* MnPO4·H2O (space group C2/c), at 300 K: r2SCAN+U CV/V 2.38 MJ/(m³ K)
* Ca4Ta2O9 (space group P21/c), Ta vacancy, site 4e at 0.17 0.51 0.34, in the growth that favours it most: r2SCAN with HSE06 band edges energy of formation for net charge +3 with the electron chemical potential at the VBM 2.58 eV, energy of formation for net charge +2 with the electron chemical potential at the VBM 3.30 eV, energy of formation for net charge 0 with the electron chemical potential at the VBM 5.94 eV, energy of formation for net charge -1 with the electron chemical potential at the VBM 7.54 eV, energy of formation for net charge -2 with the electron chemical potential at the VBM 10.38 eV, energy of formation for net charge -3 with the electron chemical potential at the VBM 12.58 eV
* Ca₂IrGe₃ (space group Fmmm): r²SCAN N_3d(EF) of Ca in states/(eV·Ca atom) 0.32, N_5d(EF) of Ir in states/(eV·Ir atom) 0.83, N_4s(EF) of Ge in states/(eV·Ge atom) 0.017, N_4p(EF) of Ge in states/(eV·Ge atom) 0.48
* Te in place of Si at the interface of NiSi2(110) on Si(110), 1.59×10¹⁴ per cm²: HSE06 (remark: an idealized interface; the same calculation in r2SCAN failed its lab check) energy difference ΔE for Si-site substitution in bulk-like Si, measured from the main interface site 1.36 eV, energy at the substitutional site in the third Si atomic layer relative to the main interface site 0.99 eV, energy for Si-site substitution in the second atomic layer of Si with respect to the main interfacial site 0.18 eV, energy on the substitutional site in the first atomic layer of Si relative to the main interface site 0.00 eV, energy at the Si site in bulk NiSi₂ relative to the main interface site 1.55 eV
* MgAg₂Ga₈ (space group C2/m): r²SCAN ε2^inter(0.5 eV) 143, ε2^inter(0.75 eV) 94, ε2^inter(1 eV) 63, ε2^inter(1.25 eV) 46, ε2^inter(1.5 eV) 34, ε2^inter(2 eV) 25
* BiScSe3 (space group P21/m): r2SCAN + spin-orbit coupling (remark: The undoped crystal's own electrons and holes change the coefficient by 10 μV/K or more up to 10¹⁸ per cm³ at 600 K and up to 10¹⁹ at 900 K, and the second set's often at heavier doping and lower temperature too. Those values hang on the gap, and on giving electrons and holes the same relaxation time. r2SCAN usually makes a gap too narrow. HSE06 gives these bands a gap of 0.84 eV) undoped Seebeck coefficient along the best-conducting direction at 300 K 117 μV/K, undoped Seebeck coefficient along the best-conducting direction at 600 K 18 μV/K, undoped Seebeck coefficient along the best-conducting direction at 900 K -27 μV/K, intrinsic thermopower along the second most conductive direction at 300 K -475 μV/K, intrinsic thermopower along the second most conductive direction at 600 K -168 μV/K, intrinsic thermopower along the second most conductive direction at 900 K -88 μV/K
* InGeSe₃ (space group P-31m), T = 600 K: r2SCAN+rVV10 lattice contribution to the thermal conductivity parallel to a 2.2 W m-1 K-1, κph ∥ b 2.2 W m-1 K-1, phonon thermal conductivity parallel to c 0.65 W m-1 K-1
* Bi2Sn6Se9 (space group Cmcm): r2SCAN+rVV10 shifted to the HSE06 gap calculated energy difference ΔE (absorption onset minus band gap) 0.10 eV, direct absorption edge (α = 10 μm⁻¹) 1.16 eV, linear absorption coefficient (direct transitions, 589 nm) 79 per μm, theoretical maximum power conversion efficiency of a 0.5 μm thick solar cell from direct absorption 6.8 %
* Au₄GaSn (space group Cmc2₁): r²SCAN bandgap calculated with spin–orbit coupling (SOC) 0.00 eV
* Mn₂HfTe₄ (space group C2/m): r2SCAN+rVV10 Pugh's ductility index (B/G) 1.81, longitudinal sound velocity 3.39 km/s, sound velocity vT (shear mode) 1.91 km/s, average speed of sound 2.13 km/s, TD 211 K, minimum phonon thermal conductivity 0.45 W m-1 K-1
* SrIrGe (space group P-6m2): r²SCAN N(EF) with SOC 0.67 per eV per atom
* ZnCd₅S₂Te₄ (space group P3m1): r²SCAN electron effective mass 0.12 m₀
* MoPt₂Se₅Te (space group Cm), +0.75% uniaxial strain parallel to [010]: PBE0 calculated Eg 1.0 eV
* GaP/AlP heterojunction, strained to GaAs₀.₃₁₂₅P₀.₆₈₇₅ (001): HSE06 + spin-orbit coupling conduction band offset (second layer relative to the first layer) -0.483 eV, valence band offset (first layer relative to the second layer) 0.630 eV, calculated band gap Eg of the first layer 2.03 eV, calculated band gap Eg of the second layer 2.18 eV [experiment: the interface of AlP with GaP (zincblende): valence band offset = 0.55 eV (GaP's edge is the higher)]
* TlNiCrS3 (space group P21/m): r²SCAN total magnetic moment per atom 0.2 μ_B/atom
* Cs₂InBiBr₆ (space group Fm-3m), -1% (001) biaxial strain: HSE06 electron effective mass 0.19 m₀
* tetragonal perovskite SZO, point defect Fe_Zr, under the most favorable growth conditions for the defect: r2SCAN with HSE06 band edges (remark: further charges may be stable; The perfect crystal gains by a distortion that a defect or a carrier set off in another calculation, so it is probably unstable at 0 K, and these numbers are for the undistorted form) energy of formation for net charge -1 with the electron chemical potential at the VBM 2.96 eV, energy of formation for net charge -2 with the electron chemical potential at the VBM 6.96 eV, energy of formation for net charge -3 with the electron chemical potential at the VBM 12.39 eV
* cubic boron arsenide (space group F-43m), single point on the r2SCAN geometry: G₀W₀@r2SCAN, plus r2SCAN's shift by spin-orbit coupling calculated Eg 2.0 eV [experiment: band gap = 1.83 eV (zincblende, single crystal, UV-Vis transmission)]
* Ag₂SnSiS₄ (space group Pmn2₁): r²SCAN largest component of the Pockels tensor 4.67 pm/V, largest EO figure of merit n³r 99.4 pm/V, maximum electro-optic figure of merit n³r/ε (ε along the field) 4.31 pm/V
* Ba2PdI2 (space group P-3m1): r2SCAN+rVV10 volumetric mass density 4.87 g/cm³, energy relative to competing phases 195 meV atom⁻¹, cohesion energy 3.66 eV per atom
* CaCu₄In (space group F-43m), +1% (110) biaxial strain: PBEsol average volume per atom 15 Å³ per atom
* sodium ditellurite (Na₂Te₂O₅) (space group C2/c), point defect N_O, at (0.15, 0.5, 0.25), Wyckoff 8f: r2SCAN with HSE06 band edges (remark: further charges may be stable) number of singly occupied orbitals in the +3 charge state 2, number of singly occupied orbitals in the -1 charge state 0.00
* SrCu3Sn4O12 (space group Im-3): r2SCAN+U average volume per atom 11 Å³ per atom
* RuGa₂(010) covered by GeSb₂Te₄(0001): r2SCAN+rVV10 work per unit area to separate the interface into two free surfaces 1.11 J/m², smallest cross-interface atomic separation 2.60 Å